DFT results

cubic AlCaNaH6 (space group F-43m)
functional: HSE06
calculated minimum direct band gap: 3.21 eV
calculated E_g^SOC: 3.21 eV

α-tin monosulfide, uniaxial [001] strain of -1%
functional: LDA
calculated E_g^dir: 1.141 eV
experiment: unstrained SnS (orthorhombic puckered-layer (Pmcn), Pnma): smallest direct gap = 1.28 eV (300 K, polarized reflection/transmission)

trigonal HfSe2 (hafnium diselenide) (space group P-3m1)
functional: perturbation theory (r2SCAN)
high-frequency dielectric constant used as input to AMSET: 9.5

tetragonal RhO2 (rhodium dioxide) (space group P42/mnm)
functional: r2SCAN
DOS-weighted average phonon frequency ω_av: 433 cm^-1
Debye temperature Θ_D based on the mean phonon frequency ⟨ω⟩: 831 K
largest phonon DOS gap: 141 cm^-1
ZPE: 80.6 meV atom⁻¹
specific heat at constant volume at 298 K: 0.384 J g⁻¹ K⁻¹

trigonal GeS2 (germanium disulfide) (space group P-3m1), (0001) facet
functional: r2SCAN
VBM depth below vacuum: 6.73 eV

monoclinic As2SSe2 (space group C2/m), Cd incorporated on the As sublattice (6-fold site), 1 out of 12
functional: MACE-MPA-0+D3(BJ) (machine-learned potential)
substitutional energy: -0.74 eV

orthorhombic YGe3 (space group Cmcm)
functional: rev-vdW-DF2
min. optical phonon freq. at Γ (imag. as negative): 55.82 cm^-1

Pnma Ca3SiO (001) on top of P21/m ZrSe3 (001)
functional: r2SCAN+rVV10
work of separation (WoS): 1.35 J/m2
shortest distance across the interface: 2.95 Å

Ca2GaSn (space group P4/mmm)
functional: r2SCAN
volume per atom: 26.6 Å³ per atom

hexagonal ZrSe2 (zirconium diselenide) (space group P63mc)
functional: HSE06
calculated bandgap: 1.10 eV
experiment: ZrSe2 (P-3m1): band gap = 1.2 eV

triclinic C10H8N2O (space group P-1)
functional: r2SCAN+rVV10
B/G: 2.58
longitudinal speed of sound: 3.52 km/s
transverse sound velocity: 1.78 km/s
average sound velocity: 2.00 km/s
Debye temperature T_D: 277 K
lower limit of lattice thermal conductivity: 0.86 W/(m·K)

tetragonal GaZn3Au4Sr2 (space group P-4m2), neutral Ga on the Au site (site 2 of 3), 30-atom supercell
functional: r2SCAN
avg. 1NN radial relaxation around the defect (+ outward, − inward): -0.049 Å
largest displacement magnitude among host-lattice atoms: 0.140 Å

monoclinic GaNa4Br5 (space group C2/m)
functional: r2SCAN+rVV10
volume per atom: 26.6 Å³ per atom

monoclinic CrBi2Se4 (space group C2/m)
functional: r2SCAN+rVV10
d(log moment)/d(log volume): 0.07
inverse volume compressibility: 38.7 GPa

P63/mmc Be (0001)/P-3m1 Pd3P2S8 (0001) interface
functional: r2SCAN+rVV10 with HSE06 band edges
remark: this method failed a lab check: a barrier's change between two metals on one substrate
E_c − E_F at the interface: 1.19 eV
E_F − E_v at the interface: 1.33 eV

monoclinic ordered Sc0.125Ga0.875N (space group Cm), native N interstitial
functional: r2SCAN with HSE06 band edges
zero-phonon line for electron capture in charge state +2: 2.33 eV
Franck-Condon shift d_FC for capture of an electron by a center of charge +2: 0.68 eV
emission maximum assuming radiative electron capture by a center of charge +2: 1.65 eV
luminescence band width at 300 K for capture of an electron by the defect with charge +2: 0.73 eV

ceria (CeO2), (111) facet, O-terminated, with Ce beneath, from the bulk band edges
functional: r2SCAN
CBM depth below vacuum: 4.44 eV
experiment: CeO2 (Fm-3m): surface electron affinity = 4 eV (from conduction band minimum versus vacuum)

orthorhombic IrTiP (space group Pnma)
functional: r2SCAN
R at λ = 450 nm: 50 %
R at λ = 550 nm: 53 %
R at λ = 633 nm: 53 %
R at λ = 650 nm: 54 %

tetragonal MgSO4 (magnesium sulfate) (space group I-4), (100) facet, film thickness 5.2 Å
functional: HSE06
specific surface energy: 0.34 J/m2

trigonal MoKCsBr6 (space group P312)
functional: HSE06
magnitude of the largest Mo magnetic moment within atomic spheres: 1.52 Bohr magnetons

monoclinic NiPdSi2 (space group Cm)
functional: r2SCAN
volume per atom: 12.9 Å³ per atom

monoclinic InCdAgS3 (space group Cm)
functional: r2SCAN + spin-orbit coupling
remark: The undoped crystal's own electrons and holes change the coefficient by 10 μV/K or more up to 10¹⁸ per cm³ at 600 K and up to 10¹⁹ at 900 K, and the second set's often at heavier doping and lower temperature too. Those values, of which some even have their sign reversed, hang on the gap, and on giving electrons and holes the same relaxation time. r2SCAN usually makes a gap too narrow. HSE06 gives these bands a gap of 1.25 eV
intrinsic S(600 K) along the σ_max axis: -119 μV/K
intrinsic S(900 K) along the σ_max axis: -62 μV/K
intrinsic thermopower along the second most conductive direction at 600 K: -438 μV/K
intrinsic thermopower along the second most conductive direction at 900 K: -311 μV/K
600 K undoped thermopower along the axis of third-highest σ: -533 μV/K
900 K undoped thermopower along the axis of third-highest σ: -377 μV/K

trigonal ReWTa2TiB4C3 (space group P3m1)
functional: r2SCAN
G: 257 GPa
tensile modulus: 613 GPa

triclinic C6H20CuMnO16 (space group P-1)
functional: r2SCAN+U+rVV10
E_above_hull: 48 meV atom⁻¹
ρ_calc: 2.10 g/cm³

hexagonal Al3O (space group P6322), in the Sc3O lattice
functional: r2SCAN
electronic density of states near the Fermi level (within about 0.2 eV): 0.337 states/eV per atom

Ca5NbO6 (space group C2/m)
functional: PBEsol
bulk modulus: 134 GPa

monoclinic Zn4Au2Ca3 (space group C2/m)
functional: r2SCAN
Bader volume averaged over Ca sites: 14.2 Å3
Bader volume averaged over Au sites: 32.2 Å3
Bader volume averaged over Zn sites: 22.2 Å3

hexagonal AlPdLu (space group P-62m)
functional: r2SCAN
bulk modulus: 111 GPa

Sr2NbN3 (space group C2/c)
functional: r2SCAN
Nb–N nearest-neighbor distance: 1.89 Å
Sr–N nearest-neighbor distance: 2.59 Å

monoclinic Ga5Au6 (space group Cm), (601) facet
functional: r2SCAN
specific surface energy: 0.55 J/m2

orthorhombic Na3Gd2B3O9 (space group Amm2)
functional: r2SCAN
a-axis hole effective mass: 1.4 m_0
m*_h,∥c: 3.9 m_0
hole effective mass along the b axis: 7.3 m_0

tetragonal ordered Rb1.5K0.5Po (space group P-4m2)
functional: r2SCAN shifted to the HSE06 gap + spin-orbit coupling
calculated absorption onset energy minus bandgap: 0.18 eV
direct absorption onset at α = 10 μm⁻¹: 2.82 eV
α at 589 nm (direct transitions only): 4.6 per μm
ideal solar cell efficiency η (thickness L = 0.5 μm, direct absorption): 23.8 %